With PBEsol+DMFT, we obtain for Au1 Fe1 Sb4 (P2/m, no. 10) a Sommerfeld coefficient γ of 10.626 mJ/(mol K²).

With r2SCAN, we obtain for Co3 Ti4 Zn1 (Pmmm, no. 47) an energy above the hull (EAH) of 37 meV per atom, an E<sub>coh</sub> of 4.63 eV atom⁻¹, a DOS(E<sub>F</sub>) of 0.60 per eV per atom, an unenhanced Sommerfeld coefficient γ of 11.36 mJ/(mol K²) and a crystal density of 6.51 g/cm3.

With r2SCAN, we obtain for spinel CdCr<sub>2</sub>Se<sub>4</sub> a heat capacity at 50 K and constant volume of 49.0 J/(mol K), a heat capacity at 100 K and constant volume of 108.5 J/(mol K), a heat capacity at 200 K and constant volume of 152.6 J/(mol K), a heat capacity at 298 K and constant volume of 163.8 J/(mol K), a heat capacity at 600 K and constant volume of 171.5 J/(mol K) and a heat capacity at 1000 K and constant volume of 173.6 J/(mol K).

Calculations on Ba2 Cu2 Fe1 O6 (R-3m, no. 166) with r2SCAN+U yield an energy above the hull (EAH) of 145 meV per atom, a DOS(E<sub>F</sub>) of 0.35 per eV per atom, an unenhanced Sommerfeld coefficient γ of 9.1 mJ/(mol K²) and a crystal density of 5.93 g/cm3.

With r2SCAN, we obtain for Ni1 Pt1 Zn6 (Fmmm, no. 69) an energy above the hull (EAH) of 86 meV per atom, an E<sub>coh</sub> of 2.63 eV atom⁻¹, a DOS(E<sub>F</sub>) of 0.30 per eV per atom, an unenhanced Sommerfeld coefficient γ of 5.76 mJ/(mol K²), a crystal density of 9.98 g/cm3 and a DFT+SOC formation energy of -0.230 eV atom⁻¹.

Calculations on Sc2ZrS5 (C2/m) with a learned potential, quasi-harmonic to first order, at constant pressure, without any electrons' part, on a structure that the potential relaxed and DFT didn't yield a constant-pressure heat capacity at 300 K from a machine-learning potential of 180.0 J/(mol K).

With r2SCAN, we obtain for B2 Ba1 O13 S3 (Pnma, no. 62) a S<sub>vib</sub> at 100 K of 87 J/(mol K), a S<sub>vib</sub> at 200 K of 196 J/(mol K), a S<sub>vib</sub> at 298 K of 291 J/(mol K), a S<sub>vib</sub> at 600 K of 526 J/(mol K) and a S<sub>vib</sub> at 1000 K of 739 J/(mol K).

Calculations on Ni1 Pt2 W1 (I4/mmm, no. 139) with r2SCAN yield an energy above the hull (EAH) of 33 meV per atom, an E<sub>coh</sub> of 6.24 eV atom⁻¹, a DOS(E<sub>F</sub>) of 0.63 per eV per atom, an unenhanced Sommerfeld coefficient γ of 5.92 mJ/(mol K²), a crystal density of 18.69 g/cm3 and a DFT+SOC formation energy of -0.231 eV atom⁻¹.

Calculations on Ga1 Mn3 Ti4 (P4/mmm, no. 123) with r2SCAN yield an E<sub>coh</sub> of 4.16 eV atom⁻¹, a DOS(E<sub>F</sub>) of 0.49 per eV per atom, an unenhanced Sommerfeld coefficient γ of 9.36 mJ/(mol K²) and a crystal density of 6.27 g/cm3.

With r2SCAN, we obtain for Mg3 Sr2 Zn2 (C2/m, no. 12) an energy above the hull (EAH) of 17 meV per atom, an E<sub>coh</sub> of 1.81 eV atom⁻¹, a DOS(E<sub>F</sub>) of 0.63 per eV per atom, an unenhanced Sommerfeld coefficient γ of 10.29 mJ/(mol K²) and a crystal density of 3.31 g/cm3.

With r2SCAN, we obtain for Au5 Cu1 (P4/mmm, no. 123) an energy above the hull (EAH) of 1 meV per atom, an E<sub>coh</sub> of 3.52 eV atom⁻¹, a DOS(E<sub>F</sub>) of 0.28 per eV per atom, an unenhanced Sommerfeld coefficient γ of 3.96 mJ/(mol K²), a crystal density of 17.54 g/cm3 and a DFT+SOC formation energy of -0.024 eV atom⁻¹.

Calculations on In3 Rh1 Ti12 (P4/mmm, no. 123) with r2SCAN yield an energy above the hull (EAH) of 45 meV per atom, an E<sub>coh</sub> of 4.53 eV atom⁻¹, a DOS(E<sub>F</sub>) of 0.71 per eV per atom, an unenhanced Sommerfeld coefficient γ of 26.9 mJ/(mol K²) and a crystal density of 5.91 g/cm3.

Calculations on La2Ni3PdSn4 (P-4m2) with r2SCAN yield an energy above the hull (EAH) of 12 meV per atom, an E<sub>coh</sub> of 4.54 eV atom⁻¹, a DOS(E<sub>F</sub>) of 0.60 per eV per atom, an unenhanced Sommerfeld coefficient γ of 14.1 mJ/(mol K²), a crystal density of 8.23 g/cm3 and a DFT+SOC formation energy of -0.644 eV atom⁻¹.

With r2SCAN, we obtain for dhcp Pd (P63/mmc) an energy above the hull (EAH) of 14 meV per atom, an E<sub>coh</sub> of 4.09 eV atom⁻¹, a DOS(E<sub>F</sub>) of 1.31 per eV per atom, an unenhanced Sommerfeld coefficient γ of 3.08 mJ/(mol K²) and a crystal density of 11.78 g/cm3. In the lab, Pd (Fm-3m) shows a cohesive energy of 376.6 kJ/mol, or 3.903 eV per atom (enthalpy of atomisation), a Sommerfeld coefficient of 9.4 mJ/(mol K²) and a density of 12.02 g/cm³ (at STP).

Calculations on C3 Gd2 (I-43d, no. 220) with r2SCAN yield an energy above the hull (EAH) of 23 meV per atom, an E<sub>coh</sub> of 6.52 eV atom⁻¹, a DOS(E<sub>F</sub>) of 0.13 per eV per atom, an unenhanced Sommerfeld coefficient γ of 1.50 mJ/(mol K²) and a crystal density of 8.02 g/cm3. In the lab, C3 Gd2 (I-43d) shows a density of 8.02 g/cm³.

With Eliashberg theory (on r2SCAN's linear response, with PBEsol's spin-orbit correction), we obtain for rock-salt SnAs (spin-orbit: if heavy) an isotropic Eliashberg T<sub>c</sub> (r2SCAN, SOC-corrected where applicable) of 1.8 K, an anisotropic Eliashberg Tc with the r2SCAN functional (incl. SOC correction, if any) of 1.8 K, an electron-phonon coupling constant of 0.56, an ω<sub>log</sub> of 13.5 meV, a Sommerfeld coefficient γ (r2SCAN, SOC-corrected where applicable) of 2.28 mJ/(mol K²) and an intrinsic London penetration depth from r²SCAN, with any correction for spin-orbit coupling of 28 nm. Measurements on it find an electron–phonon coupling constant of 0.66 (single crystal, by McMillan's formula, inverted McMillan equation from Tc and calorimetric Debye temperature) and a Sommerfeld coefficient of 2.66 mJ/(mol K²) (from 0.4 to 6 K, by thermal relaxation calorimetry, on a crystal).